- ScPSe2S2 (space group P-1), CB electrons: r2SCAN + SOC max. power factor/τ (T = 300 K) 7.0 ×10¹⁰ W/(m K² s), max. power factor/τ (T = 600 K) 14 ×10¹⁰ W/(m K² s), max. power factor/τ (T = 900 K) 19 ×10¹⁰ W/(m K² s)
- (010) perovskite samarium nickel oxide surface (space group Pnma), terminated by half a layer of O over Ni and, on the other side, terminated by half a layer of O over SmO: DFT (r2SCAN) γ_avg 1.86 J m⁻², mean tensile surface stress τ (in-plane average) 0.9 N/m
- CaEu4F10 (space group Immm), 151Eu Mössbauer effect: DFT (r2SCAN) mean isomer shift δ with respect to EuF3 -15.0 mm/s
- α-calcium tetrahydroborate (space group Fddd): DFT (r2SCAN) wavenumber of the most intense infrared band 2447 cm-1, intensity of the strongest IR band 918 km/mol, total IR intensity 4193 km/mol, ω_LO,max 2482 cm-1
- BaNiCl5 (space group Immm): r2SCAN+U+rVV10 shifted to the HSE06 gap calculated onset–gap separation (E_onset − E_gap) 0.20 eV, direct absorption edge (α = 10 μm⁻¹) 1.91 eV, α_direct at λ = 589 nm 20 per μm, theoretical maximum power conversion efficiency of a 0.5 μm thick solar cell from direct absorption 24.6 %
- SrInN (space group P4/nmm), (100) surface, 9.6 Å film: vdW-DF2 (remark: doubtful: it includes the strain energy of another functional's geometry) E_surf 0.8 J m⁻²
- BaSi6N8 (space group Imm2), P_N, site 4c at 0.22 0 0.54: r2SCAN with HSE06 band edges (remark: further charges may be stable) zero-phonon line (ZPL) for electron capture at q = +1 3.47 eV, Franck–Condon relaxation energy on electron trapping by the +1 charge state 0.60 eV, average phonon energy ⟨ħω⟩ for electron trapping at a defect of charge +1 78 meV, Huang–Rhys factor S (lower bound, electron capture, q = +1) 7.7, PL peak position for radiative electron capture by the +1 charge state 2.87 eV
- Ta5P4 (space group I4/m): DFT (r2SCAN) absorption cross section per unit volume of a small sphere in water from 400 to 700 nm 14 μm²/μm³, absorption cross section per unit volume of a small sphere in water from 700 to 1350 nm 4.9 μm²/μm³
- Sr2PtAu3Zn4 (space group P-4m2): DFT (r2SCAN) real part of the dielectric constant at a wavelength of 633 nm -14, ε_2 at 633 nm 16
- PdAu4Sn (space group C2/m): optB86b-vdW (remark: doubtful: it includes the strain energy of another functional's geometry) formation energy from the elements -0.1 eV/atom
- CrIrCl6 (space group C2): r2SCAN+U+rVV10 Cr-projected spin moment magnitude from a calculation with spin-orbit coupling 2.75 μB, net spin magnetisation including spin-orbit coupling 3.00 μB per formula unit
- BaMgRhAl2 (space group P4/mmm): DFT (r2SCAN) magnitude of e²qQ/h at the Mg site 20.0 MHz, maximum magnesium nuclear quadrupole resonance (NQR) frequency 5.99 MHz, electric field gradient V_zz at Rh 0.64 ×10²¹ V/m², EFG asymmetry parameter η at the Rh site 0.00, electric field gradient V_zz at Al -6.23 ×10²¹ V/m², EFG asymmetry parameter η at the Al site 0.23
- Rb2MoCl6 (space group R-3m): r2SCAN+U+rVV10 largest sphere-integrated spin magnetic moment 1.44 μB
- Li7CoN4 (space group P42/nmc): DFT (r2SCAN) electron effective mass 1.80 m_0
- SrMgSi (space group Pnma), Mg vacancy: hybrid DFT (HSE06) acceptor ionization energy (0/-) 0.00 eV, E_c − ε(0/-) 0.35 eV, ε(-/2-) − E_v 0.03 eV, E_c − ε(-/2-) 0.32 eV
- ZrTa3B4 (space group Pmm2): DFT (r2SCAN) formation energy from the elements -0.8 eV/atom
- Cu2HgSnTe3Se (space group Cm), V_Cu[0], Cu-rich: r2SCAN+rVV10 E_form 0.3 eV
- Ti6RhZn (space group Pm-3): DFT (r2SCAN) magnetic transition temperature (MFA) 195 K, paramagnetic Curie temperature θ_p 195 K
- (001) NaPr2IrO6 surface (space group P21/c), terminated by 2 O over NaIr, from the bulk band edges: hybrid DFT (HSE06) (remark: 4f levels left out) E_vac − E_CBM 4.2 eV
- ordered Sb2Se2.25S0.75 (space group P-1), 2p3/2 core orbital of sulfur: hybrid DFT (HSE06) binding energy relative to the valence band maximum 160.42 eV
- SrGaSiH (space group P3m1): DFT (r2SCAN) electron effective mass 0.29 m_0
- platinum(IV) fluoride (space group Fdd2): DFT (r2SCAN) convex hull distance ΔE_hull 0.0 meV per atom, energy of cohesion 3.28 eV/atom, crystal density 7.06 g/cm^3, energy of formation including the spin-orbit interaction -1.469 eV/atom [measured: density = 7.08 g/cm³, formation enthalpy = -681.2 kJ/mol (at 298 K, by solution calorimetry)]
- dimagnesium tricarbide (space group Pnnm): r2SCANh optical permittivity ε_opt 5.00, wavenumber of the lowest optical phonon at the Γ point 111 cm-1, maximum phonon frequency ω_max at Γ (with NAC) 1876 cm-1
- CoCuAl (space group Imma): MACE-MPA-0 (machine-learned potential) (remark: without LO-TO splitting) highest-frequency Γ mode without LO–TO splitting 512 cm-1
- Sr2Cu(OH)6 (space group P21/c): r2SCAN+U average Bader volume of Sr 16.2 Å³, average Bader volume of Cu 10.0 Å³, average Bader volume of O 14.7 Å³, average Bader volume of H 1.9 Å³
- CoPtSn4 (space group R-3m): DFT (r2SCAN) real part of the dielectric constant at a wavelength of 633 nm 1.7, ε_2 at 633 nm 29
- KTaP2O6(P2O7) (space group P212121), Cl_O, site 4a at 0.1 0.4 0.92, in the growth that favours it most: r2SCAN with HSE06 band edges (remark: further charges may be stable) formation energy E_f of the defect with charge +1 for a Fermi level at the top of the valence band -3.08 eV, formation energy E_f of the defect with charge 0 for a Fermi level at the top of the valence band 0.82 eV, formation energy E_f of the defect with charge -1 for a Fermi level at the top of the valence band 6.41 eV
- Tb(OH)2Br (space group P21/m): hybrid DFT (HSE06) (remark: 4f levels left out) calculated band-gap energy 5.2 eV
- C16H38Br2N2O2 (space group P-1): r2SCAN+rVV10 convex hull distance ΔE_hull 90 meV per atom, energy of cohesion 4.12 eV/atom, crystal density 1.51 g/cm^3
- LiMg2AlO4 (space group Cmmm): DFT (r2SCAN) net magnetization 0.0 μB/atom
- La4Zn3O9 (space group Cc): r2SCAN+U formation energy from the elements -2.9 eV/atom
- AgAl (space group P21/m): DFT (r2SCAN) shortest Ag–Al distance 2.66 Å